Calculations on Ti$_{4}$CrRh$_{3}$ (space group P4/mmm) with r2SCAN yield a net magnetic moment of 0.1 μB/atom. In experiments on SrO (Fm-3m), the thermal conductivity is 10 W/(m K) (300 K). Calculations on B1 SrO (temperature: 300) with r2SCAN yield a lattice thermal conductivity along c at 300 K by the Boltzmann equation in r2SCAN of 13.35 W/(m K). With vdW-DF-cx, we obtain for Sc$_{2}$Al (space group P6$_{3}$/mmc) a formation energy of -0.4 eV/atom. Calculations on C$_{12}$H$_{32}$Se$_{2}$Si$_{4}$ (space group P-1) with r²SCAN+rVV10 yield an energy above hull of 115 meV/atom, a cohesive energy of 4.00 eV/atom and a density of 1.48 g/cm³. With r2SCAN, we obtain for rhombohedral LaWN$_{3}$ a field gradient Vzz (La) of 4.48 ×10²¹ V/m², a field gradient's asymmetry (La) of 0.00, a quadrupole coupling size (La) of 22.3 MHz, a highest NQR line (La) of 4.78 MHz, a field gradient Vzz (W) of 15.4 ×10²¹ V/m² and a field gradient's asymmetry (W) of 0.00. With HSE06, we obtain for Sc$_{3}$SeP$_{2}$ (space group Immm) a volume of 19 Å³/atom. With SG4, we obtain for AlPd$_{2}$Ga (space group Cmcm) a formation energy of -0.8 eV/atom. Calculations on a FrSeO$_{2}$F(010) slab (space group P2$_{1}$/m) (thickness t = 16.5 Å) with r²SCAN+D3(BJ)-ATM yield a surface electron affinity of 2.9 eV. With r2SCAN, we obtain for ScPS (space group P4/nmm) a field gradient Vzz (S) of -2.04 ×10²¹ V/m², a field gradient's asymmetry (S) of 0.00, a quadrupole coupling size (S) of 3.43 MHz and a highest NQR line (S) of 1.71 MHz. With r²SCAN with spin–orbit coupling, we obtain for Mn$_{4}$NiZnN$_{2}$ (space group P-6m2) an orbital moments (spins along a, Ni) of 0.027 μB and an orbital moments (spins along c, Ni) of 0.034 μB. With r²SCAN+rVV10, we obtain for RbLaTiSe$_{4}$ (space group P2$_{1}$/m) an energy above hull of 12 meV/atom, a cohesive energy of 4.71 eV/atom and a density of 4.51 g/cm³. Calculations on ZrCu$_{3}$S$_{4}$ (space group P-43m) with PBEsol yield a density of states within about 0.2 eV of the Fermi level of 1.002 states/eV per atom, a shear modulus (Hill average) of 17.86 GPa, a Young's modulus (Hill average) of 46.13 GPa, an elastic constant C11 of 84.79 GPa, an elastic constant C12 of 12.93 GPa and an elastic constant C44 of 10.73 GPa.